When Bi₂O₂S (space group Cmce, #64) is calculated with HSE06, the computed energy band gap is 1.58 eV.

When AuRb₄CsAs₂ (space group R3̄m, #166) is calculated with r²SCAN+rVV10, the formation energy is -0.54 eV per atom.

We ran PBE on Ta₂Ba₃O₈ (space group R3̄m, #166) and found that its computed energy band gap is 4.48 eV.

We ran r²SCAN on Zr₃Sc₂S₇ (space group C2/m, #12) and found that its smallest principal value of ħω_p is 3.27 eV, its fraction of incident solar radiation absorbed by a flat surface is 54 % and its visible light transmittance of a film 200 nm thick is 2 %.

We ran PBEsol on L12 ScAl3 (space group Pm-3m) and found that its K0 is 92 GPa. When it is measured, the bulk modulus is 99 GPa (L1_2, 298 K).

We ran PBEsol on PbIn (space group I4₁/amd, #141) and found that its ω_log is 4.7 meV, its clean-limit London penetration depth is 36 nm, its intrinsic coherence length ξ0 is 159 nm, its Fermi-surface variation of the superconducting energy gap Δ is 28 %, its electron–phonon coupling constant times mean square phonon energy is 47 meV² and its depairing current density Jd of the defect-free crystal is 49 MA/cm².

When the Ba–O pair in Al₁₁Ga₂₅N₃₆ is calculated with VASP (PBE+U), the trap level above the valence band edge is 0.9503 eV, the temperature position of the DLTS peak is 467 K, the PL emission energy is 2.45 eV and the Cn,rad is 1.59 10⁻¹³ cm³/s.

When ZnHgSeTe (space group R3m, #160) is calculated with PBEsol, the cell volume per atom is 28.3 A^3/atom.

We ran r²SCAN on AgI (space group F-43m) and found that its average effective mass of the heavier carrier is 0.86 m₀.

We ran r²SCAN on LiPbIrF6 (space group I-4) and found that its ρ is 7.03 g cm⁻³, its energy relative to the most stable decomposition products is 66 meV atom⁻¹ and its energy of cohesion is 4.09 eV per atom.

We ran PBEsol on NiAgCu2 (space group I4/mmm) and found that its basal-plane ρλ is 10.08 10⁻¹⁶ Ω m², its ρλ along the c-axis is 7.810 10⁻¹⁶ Ω m², its Poisson's ratio νH in the Hill approximation is 0.357, its isotropic aggregate VP is 4.898 km/s, its isotropic aggregate VS is 2.309 km/s and its Debye temperature derived from elastic moduli is 334.4 K.

When Zr₂N₂ICl (space group Pmmn, #59) is calculated with r²SCAN+rVV10, the formation energy is -1.89 eV per atom.

When FeRe₃Hf₂ (space group P6₃/mmc, #194) (double counting: fixed, kelvin: 600) is calculated with PBEsol+DMFT at 600 K with a fixed double counting, the magnetic-ion contribution to the states at the poorer edge of the DMFT gap (0 if there is no gap or a wide band sets it) is 0.0 %.

We ran PBEsol on MoP (space group P-6m2) (-0.75% uniaxial strain along [1-100]) and found that its cell parameter a is 3.190 angstrom, its c is 3.178 angstrom, its ρ is 7.488 g cm⁻³, its ⟨dNN⟩ is 2.433 angstrom, its shortest P nearest-neighbour distance is 2.433 angstrom and its largest P–ligand distance in the first coordination shell is 2.437 angstrom. Measurements on unstrained MoP (WC type, hexagonal, P-6m2) find a = 3.23, c = 3.207 Å. Measurements on unstrained MoP (hexagonal, P-6m2) find a density of 7.34 g/cm³ (298 K).

When Mo₃Sb₇ (space group Im3̄m, #229) is calculated with r²SCAN, the formation energy is 0.00 eV per atom.

We ran PET-OMAD-S (machine-learned potential) on ZnBeS₂ (space group R3m, #160) and found that its c44 is 39.77 GPa, its Poisson's ratio νH in the Hill approximation is 0.276, its isotropic aggregate VP is 6.421 km/s, its isotropic aggregate VS is 3.573 km/s and its Debye temperature derived from elastic moduli is 463.8 K.

We ran LDA on rock-salt ZrC ([110]–[001] shear strain: +1.12%) and found that its DOS within ~0.2 eV of EF is 0.151 states/eV per atom, its average band velocity magnitude at EF is 5.502 10⁵ m/s, its E(ε) − E(0) is 0.807 meV atom⁻¹ and its shear stress τ is 1.798 GPa.

When Zr₂VCN₂ (space group I4mm, #107) (cell parameters taken from HfZr₂CN₂) is calculated with PBE, the DOS within ~0.2 eV of EF is 0.644 states/eV per atom, the spin polarization near the Fermi level is 57.60 % and the maximum atom-resolved spin moment is 1.443 μB.

We ran r²SCAN+rVV10 on GdHCl (space group R3̄m, #166) and found that its cell volume per atom is 19.0 A^3/atom.

When pyrite-type PtP₂ is calculated with PBEsol, the cell volume per atom is 15.4 A^3/atom. As measured, it has a volume of 15.40 Å³/atom (diffraction).

When Lu₂YbO₄ (space group Fd3̄m, #227) is calculated with r²SCAN, the ρ is 9.34 g cm⁻³, the energy relative to the most stable decomposition products is 29 meV atom⁻¹ and the energy of cohesion is 6.79 eV per atom.

When Ca3NSb (space group Pm-3m) (-2% biaxial strain in the (111) plane) is calculated with PBEsol, the lowest ω_opt(Γ) (< 0 if imaginary) is 100.6 cm⁻¹, the average lattice thermal conductivity at room temperature is 6.823 W/(m·K), the κ_lat ⊥ c at room temperature is 7.003 W/(m·K), the c-axis lattice thermal conductivity at room temperature is 6.461 W/(m·K) and the isotopically pure lattice thermal conductivity κ_pure at room temperature, averaged over x, y and z is 6.956 W/(m·K).

We ran r²SCAN+rVV10 on BaCS3 (space group R3m) and found that its computed energy band gap is 1.11 eV.

When Sc₄SbP₃ (space group Pm3̄m, #221) is calculated with PET-OMAD-S (machine-learned potential), the K0 is 94 GPa.